## C$_{10}$H$_{18}$Br$_2$N$_4$S$_2$Sn (space group P$\bar{1}$, triclinic), external pressure of 2 GPa
rVV10 results
volume: 10.1 Å³/atom
experiment: C10H18Br2N4S2Sn (P-1) at ambient pressure: volume = 11.75 Å³/atom (293 K, diffraction)

## Na$_2$CuIrF$_7$ (space group Imma, orthorhombic)
DFT-r2SCAN results
energy above hull: 29 meV/atom
cohesive energy: 3.95 eV/atom
density: 5.19 g/cm³
formation energy with spin-orbit coupling: -2.202 eV/atom

## BiScIn$_2$O$_6$ (space group R3, rhombohedral)
DFT-r2SCAN results
largest Pockels coefficient: 2.37 pm/V
largest n3r: 27.8 pm/V
largest n3r over the permittivity along the field: 1.15 pm/V

## RbAg2VCl8 (space group P-1)
r2SCAN+rVV10 results
energy above hull: 50 meV/atom
cohesive energy: 3.13 eV/atom
density: 3.61 g/cm³

## AlGaAs$_2$ (001)–PtTe interface
DFT-r2SCAN results
interface energy: 0.66 J/m²

## FeGeO$_3$ (space group C2/c, monoclinic)
r2SCAN+U shifted to the HSE06 gap results
refractive index at long wavelengths: 1.86
electronic permittivity: 3.44
refractive index at 589 nm: 1.90
birefringence at long wavelengths: 0.061
birefringence at 589 nm: 0.066
onset of direct absorption at 1 per μm: 3.60 eV

## K2TiTeO6 (space group Fm-3m)
LDA+U results
static permittivity: 29.7

## CrNi$_5$Ir$_6$ (space group C2/m, monoclinic)
DFT-r2SCAN results
field gradient Vzz (Cr): -2.74 ×10²¹ V/m²
field gradient's asymmetry (Cr): 0.68
quadrupole coupling size (Cr): 9.96 MHz
highest NQR line (Cr): 5.35 MHz

## In9GaPb2 (space group P4/mmm), +1% biaxial strain in the (010) plane
PET-OMat-S (machine-learned potential) results
volume: 27.6 Å³/atom

## diamond cubic Si (space group Fd$\bar{3}$m, cubic), Na interstitial next to a substitutional Pt atom
DFT-r2SCAN results
binding energy (positive if they attract) (Pt_Si(+1) + Na_i(+1) → Pt_Si–Na_i(+2)): -0.07 eV
binding energy (positive if they attract) (Pt_Si(0) + Na_i(+1) → Pt_Si–Na_i(+1)): 0.25 eV
binding energy (positive if they attract) (Pt_Si(-1) + Na_i(+1) → Pt_Si–Na_i(0)): 0.52 eV

## Ba$_2$Y$_3$Sn$_4$ (space group P2$_1$/c, monoclinic)
DFT-r2SCAN results
electrons per atom (filled shells, Ba 5p): 6.0
band centre from the Fermi level (filled shells, Ba 5p): -13.85 eV
electrons per atom (filled shells, Y 4d): 1.9
band centre from the Fermi level (filled shells, Y 4d): -1.95 eV
electrons per atom (filled shells, Sn 5s): 1.5
band centre from the Fermi level (filled shells, Sn 5s): -7.25 eV

## rhombohedral alite (Ca$_3$SiO$_5$)
DFT-HSE06 results
electronic permittivity: 2.94
refractive index: 1.71
birefringence: 0.011
reflectance below the gap: 0.069
electronic polarisability: 11.3 Å³ per formula unit
experiment: refractive index = 1.718 (hatrurite, at 589 nm, along c), size of the birefringence = 0.006 (hatrurite, at 589 nm, approximate value, natural mineral)

## Ca$_2$Rh$_3$IrSi$_4$ (space group P$\bar{4}$m2, tetragonal)
DFT-r2SCAN results
unscreened plasma energy of free electrons: 4.30 eV
least unscreened plasma energy over polarisations: 2.57 eV
lowest plasmon: 18.06 eV
plasmonic quality −ε1/ε2 at 633 nm: 0.46
sunlight absorbed by an opaque piece: 38 %
daylight through a 10 nm film: 35 %

## amorphous LaAlO3, interstitial C
DFT-HSE06 results
remark: this method missed its lab check; a learned potential made the glass
standard deviation over sites of the vertical level above valence band (charge +3 to +4): 0.41 eV
standard deviation over sites of the vertical level above valence band (charge +3 to +2): 0.22 eV
standard deviation over sites of the vertical level above valence band (charge +2 to +1): 0.21 eV
standard deviation over sites of the vertical level above valence band (charge +1 to +2): 0.44 eV
standard deviation over sites of the vertical level above valence band (charge 0 to +1): 0.70 eV
standard deviation over sites of the vertical level above valence band (charge 0 to -1): 0.23 eV

## Cu$_2$NpCl$_6$ (space group P2$_1$/c, monoclinic)
r2SCAN+U+rVV10 results
other spins edge below the valence band top: 0.19 eV
other spins edge above the conduction band bottom: 0.55 eV

## TlCrP$_2$O$_7$ (space group P2$_1$/c, monoclinic)
r2SCAN+U results
elastic constant (C46): 0.4 GPa

## Cs$_4$AgBr$_2$Cl (space group P2/m, monoclinic)
r2SCAN+rVV10 results
energy of formation: -1.51 eV/atom

## ZrPd$_6$Pt$_2$ (space group C2/m, monoclinic)
DFT-r2SCAN results
field gradient Vzz (Zr): 3.37 ×10²¹ V/m²
field gradient's asymmetry (Zr): 0.07
quadrupole coupling size (Zr): 14.3 MHz
highest NQR line (Zr): 4.30 MHz

## GdPdBi (space group F$\bar{4}$3m, cubic)
DFT (LDA) results
bulk modulus: 94 GPa

## Li$_2$PbNpCl$_8$ (space group P$\bar{1}$, triclinic)
r2SCAN+rVV10 shifted to the HSE06 gap results
refractive index at long wavelengths: 1.82
electronic permittivity: 3.30
refractive index at 589 nm: 1.86
birefringence at long wavelengths: 0.084
birefringence at 589 nm: 0.095
Abbe number: 26

## PbMoO3(SeO3) (space group P-1)
DFT-r2SCAN results
shear modulus: 22.5 GPa
Young's modulus: 58.5 GPa
Poisson ratio: 0.30
density: 5.98 g/cm³
hydrostatic bulk modulus: 41.7 GPa
universal anisotropy index: 1.5
experiment: PbMoO3(SeO3) (triclinic): density = 6.071 g/cm³ (calculated from X-ray cell)

## MgHf$_2$Cu$_2$ (space group P4/mbm, tetragonal)
DFT-r2SCAN results
interband ε2 (0.5 eV): 45
interband ε2 (0.75 eV): 52
interband ε2 (1 eV): 50
interband ε2 (1.25 eV): 34
interband ε2 (1.5 eV): 25
interband ε2 (2 eV): 20

## La$_2$Pt$_6$Al (space group P$\bar{3}$m1, trigonal)
DFT-r2SCAN results
resistivity times mean free path along worst axis: 25.4 ×10⁻¹⁶ Ω m²

## BaSn(BO$_3$)$_2$ (space group R$\bar{3}$, rhombohedral), temp. 300 K
DFT-r2SCAN results
lattice thermal conductivity (a): 5.2 W/(m K)
lattice thermal conductivity (b): 5.2 W/(m K)
lattice thermal conductivity (c): 2.5 W/(m K)
experiment: thermal conductivity = 5.4 W/(m K) (commercial low-temperature co-fired ceramic), thermal conductivity = 5.4 W/(m K) (low-temperature cofired ceramic)